DFT results

MACE-MPA-0 (machine-learned potential) gives ordered Ba0.5Ca0.5IrGe3 [No. 38] a heat of formation of -0.49 eV per atom.

In experiments on Mn3O4 (I41/amd), the bulk modulus is 132.6 GPa (synchrotron X-ray diffraction to 7.2 GPa). optB88-vdW, Reuss's bound, as under hydrostatic pressure predicts that Mn3O4 [I41/amd] has a compression modulus of 126 GPa.

r2SCAN+U gives CuFe4La3O15Sr2 [No. 166] an atomic volume of 11.7 Å³ per atom.

r²SCAN predicts that AlTh [No. 63] has a net magnetization of 0.00 Bohr magnetons per atom.

r2SCAN+D3(BJ) predicts that BCd2F2KO3 [No. 155] has a calculated energy band gap of 2.65 eV.

r2SCAN with spin–orbit coupling predicts that ordered Ba0.2Sr0.4Ca0.4F2 [No. 139] has a magnitude of the valence-band spin splitting of 0.00 meV, a linear-in-k valence-band spin-splitting parameter of 0.00 eV Å, an energy separation of the spin-split conduction bands of 0.00 meV and a spin-splitting coefficient α for conduction electrons of 0.00 eV Å.

HSE06 gives FeGa2O4 [No. 141] a largest absolute integrated magnetization in any Fe atomic sphere of 3.35 Bohr magnetons.

r2SCAN and r2SCAN+rVV10 gives AsGeTe3 [No. 162] a largest ωLO among the polar modes of 235 cm-1.